Task: estimate the r2SCAN+rVV10 result for CsCaBi [P4/nmm].
Answer: electron DOS effective mass 0.19 m_0, conduction band effective density of states N_c at room temperature 2.1e+18 cm⁻³, energy separation to the next conduction band 0.35 eV, hole mass 3.0 m_0, hole density-of-states effective mass 7.8 m_0 and valence-band effective DOS at room temperature 5.4e+20 cm⁻³

Q: What does r2SCAN+rVV10 give for Bi2SeS2 [R-3m] (at 300 K)?
A: The lattice thermal conductivity (k_L) is 2.4 W/m-K, the lattice thermal conductivity without isotope scattering is 2.4 W/m-K, the κ_ph with boundary scattering for 100 nm grains is 1.7 W/m-K, the lattice thermal diffusivity is 1.6 mm²/s, the C_V per unit volume is 1.46 MJ/(m³ K) and the heat-capacity-weighted anharmonic linewidth (% of frequency) is 3.5.
In experiments on Bi2SeS2 (Pnma), the thermal conductivity is 0.87 W/(m K) (polycrystal, 99% dense, 295 K, less the electrons' part, laser flash).